Formula	Space group	System	Functional	Result	measured
β-Mg<sub>2</sub>V<sub>2</sub>O<sub>7</sub>	-	(001) biaxial strain, ε = +3%	HSE06 hybrid DFT	lattice constant a 5.068 angstrom; b 5.590 angstrom; cell length c 10.44 angstrom; density 3.162 g/cc; mean nearest-neighbor separation 1.752 angstrom; minimum first-shell distance around O 1.623 angstrom	Mg2V2O7 (P-1): a = 4.928, b = 5.416, c = 10.67 Å (powder X-ray diffraction, on the paper's own axes); unstrained Mg2V2O7 (triclinic, P-1): density = 3.1 g/cm³ (observed density)
Co<sub>3</sub>Pd<sub>2</sub>Ni<sub>3</sub>	P3m1	Fe incorporated on the Ni sublattice (Fe<sub>Ni</sub>) (site 2 of 3), 8.33% Fe doping	DFT (PBEsol)	lattice constant a 2.567 angstrom; cell length c 16.35 angstrom; mean dopant–neighbour distance over the 12 closest atoms 2.547 angstrom; change in cell volume per atom 0.167 %	-